First-principles data

vanadomalayaite (CaVSiO<sub>5</sub>) / r2SCAN+U / average Bader charge of Ca: 1.64 e / average Bader charge of V: 2.28 e / average Bader charge of Si: 3.31 e / average Bader charge of O: -1.45 e
LiTlSnSe<sub>2</sub> [#12] / r2SCAN+rVV10 / average Bader charge of Li: 0.88 e / average Bader charge of Tl: 0.50 e / average Bader charge of Sn: 0.80 e / average Bader charge of Se: -1.09 e
Ca3W2N6 [I4/mmm], holes / HSE06 + spin-orbit coupling / Seebeck coefficient (1e+18 cm⁻³ doping, 300 K): -2 uV/K
antiperovskite Ca<sub>3</sub>SnO [#221] / r2SCAN meta-GGA / mean phonon frequency ⟨ω⟩ for Ca atoms: 181 1/cm / mean phonon frequency ⟨ω⟩ for Sn atoms: 101 1/cm / mean phonon frequency ⟨ω⟩ for O atoms: 319 1/cm
SrSnI4 [C2/m] / HSE06 hybrid DFT / calculated band gap E<sub>g</sub>: 2.85 eV
NiAs-type PdTe, -1.2% biaxial strain in the (10-10) plane / PET-MAD-S 1.6 (machine-learned potential) / min. optical phonon freq. at Γ (imag. as negative): 55.52 1/cm
orthorhombic PdSi / r2SCAN meta-GGA / Debye temperature from elastic constants: 414.1 K
P63/mmc Ru(10-10) on P63/mmc TiSe(10-10) / r2SCAN+rVV10 / interface separation energy: 3.33 J/m2 / shortest distance across the interface: 2.37 Å / work function of Ru minus that of TiSe: 0.92 eV
TlCuAsO<sub>4</sub> [#15], at 300 K / r2SCAN meta-GGA / third- to second-order force ratio F<sub>3</sub>/F<sub>2</sub> in percent at classical thermal displacements: 17 / percentage contribution of four-phonon processes to the scattering of heat-carrying phonons: 20 / percent of lattice heat conduction due to interband phonon tunneling: 21
YTaO<sub>2</sub>(TeO<sub>3</sub>)<sub>2</sub> [#64] / r2SCAN meta-GGA / K/μ: 1.66 / v<sub>l</sub>: 4.72 km/s / transverse elastic wave velocity v<sub>t</sub>: 2.73 km/s / average elastic wave velocity v<sub>m</sub>: 3.03 km/s / Debye temperature: 375 K / minimum lattice thermal conductivity κ<sub>min</sub>: 0.98 W/m·K
Na<sub>2</sub>ThP<sub>2</sub> [#164], +4.5% uniaxial strain along [0001] / DFT (PBEsol) (remark: without LO-TO splitting) / highest-frequency Γ mode without LO–TO splitting: 259 1/cm
K4ZnAsP [R3m] / DFT (PBEsol) / density: 2.256 g/cm³ / mean nearest-neighbour distance: 2.846 Å / a-axis lattice constant: 5.634 Å / length of lattice vector c: 26.33 Å / nearest-neighbor distance averaged over P atoms: 2.195 Å / nearest-neighbor distance averaged over As atoms: 2.293 Å
Al<sub>2</sub>SiS [#122], at 600 K / r2SCAN meta-GGA / phonon frequency below which 50% of the heat is carried: 82 1/cm / phonon frequency below which 90% of the heat is carried: 178 1/cm
Ba<sub>2</sub>UO<sub>2</sub>(PO<sub>4</sub>)<sub>2</sub> [#12] / r2SCAN meta-GGA (remark: elastically unstable) / second-order elastic constant C<sub>11</sub>: 106 GPa / second-order elastic constant C<sub>12</sub>: 34.9 GPa / second-order elastic constant C<sub>13</sub>: 33.4 GPa / second-order elastic constant C<sub>22</sub>: 101 GPa / second-order elastic constant C<sub>23</sub>: 23.5 GPa / second-order elastic constant C<sub>33</sub>: 71.4 GPa
MgZrAu<sub>2</sub> [#225] / r2SCAN meta-GGA (remark: metallic, and in good metals electrons carry most of the heat) / K/μ: 3.55 / v<sub>l</sub>: 3.94 km/s / transverse elastic wave velocity v<sub>t</sub>: 1.78 km/s / average elastic wave velocity v<sub>m</sub>: 2.01 km/s / Debye temperature: 225 K / minimum lattice thermal conductivity κ<sub>min</sub>: 0.59 W/m·K
monoclinic Pr<sub>2</sub>Ti<sub>2</sub>O<sub>7</sub> / r2SCAN meta-GGA / second-order elastic constant C<sub>46</sub>: 1.3 GPa
CsNbBr<sub>3</sub>Cl<sub>3</sub> [#160] / r2SCAN+rVV10 / centre of gravity of the occupied Cl 3p states with respect to the top of the valence band: -2.19 eV
Rb<sub>5</sub>SiO<sub>4</sub>(OH) [#12] / r2SCAN meta-GGA / average QTAIM atomic volume of Rb: 25.2 Å3 / average QTAIM atomic volume of H: 3.6 Å3 / average QTAIM atomic volume of Si: 2.9 Å3 / average QTAIM atomic volume of O: 18.7 Å3
Ba2LaAg5Se6 [C2/m], electrons / HSE06 + spin-orbit coupling / Seebeck coefficient (1e+18 cm⁻³ doping, 300 K): -488 uV/K / Seebeck coefficient (1e+19 cm⁻³ doping, 300 K): -292 uV/K / Seebeck coefficient (1e+20 cm⁻³ doping, 300 K): -108 uV/K / Seebeck coefficient (1e+21 cm⁻³ doping, 300 K): -19 uV/K
C<sub>13</sub>H<sub>11</sub>NO<sub>4</sub> [#2] / r2SCAN+rVV10 / K/μ: 2.09 / v<sub>l</sub>: 3.70 km/s / transverse elastic wave velocity v<sub>t</sub>: 2.00 km/s / average elastic wave velocity v<sub>m</sub>: 2.23 km/s / Debye temperature: 317 K / minimum lattice thermal conductivity κ<sub>min</sub>: 0.98 W/m·K
Ni<sub>6</sub>InBi [#123] / r2SCAN meta-GGA / logarithmic volume derivative of the magnetic moment: 5.77 / bulk modulus under hydrostatic loading: 168 GPa
MgScGaO4 [Imma], Sc vacancy / r2SCAN with HSE06 band edges / full width at half maximum of the emission band at 300 K for electron capture at charge -2: 0.65 eV
Gd<sub>2</sub>Mo<sub>4</sub>O<sub>15</sub> [#2] / r2SCAN meta-GGA / V/N: 15.2 Å³ per atom; vs experiment: volume 15.09 Å³/atom (296 K, diffraction)
SnS [#129], (001) face, 23.0 Å film / HSE06 hybrid DFT / surface ionization energy: 4.40 eV; vs experiment: SnS (Pnma): surface ionisation energy 4.71 eV (single crystal, 300 K, XPS)
RaHg4 [I4/mmm] / r2SCAN meta-GGA / real part ε<sub>1</sub> of the complex permittivity for 633 nm light: -9.3 / imaginary dielectric function ε<sub>2</sub>(633 nm): 20
MnFe<sub>4</sub> [#69], (111) face / r2SCAN meta-GGA / surface formation energy: 2.33 J/m2
TaFe [#221] / r2SCAN meta-GGA / D(E<sub>F</sub>): 0.60 per eV per atom
Fe<sub>6</sub>GaIn [#123] / LAK / magnetic moment: 1.94 μ_B/atom
SrMgSi<sub>2</sub>P<sub>4</sub> [#82] / r2SCAN meta-GGA (remark: signs depend on the cell's orientation) / e<sub>14</sub>: 0.30 C/m2 / e<sub>15</sub>: 0.05 C/m2 / e<sub>31</sub>: 0.24 C/m2 / e<sub>36</sub>: 1.20 C/m2
LaCeH<sub>4</sub> [#123] / r2SCAN meta-GGA / E above hull: 0.0 meV atom⁻¹ / crystal binding energy relative to isolated atoms: 3.58 eV/atom / density: 5.33 g/cm³
LaCo<sub>3</sub>Cr<sub>4</sub>O<sub>12</sub> [#204] / r2SCAN+U / average Bader charge of La: 2.13 e / average Bader charge of Co: 1.52 e / average Bader charge of Cr: 1.90 e / average Bader charge of O: -1.19 e
ZrCoPdIn [#216] / DFT (PBEsol) / density: 9.46 g/cm³ / DOS at E<sub>F</sub>: 0.63 per eV per atom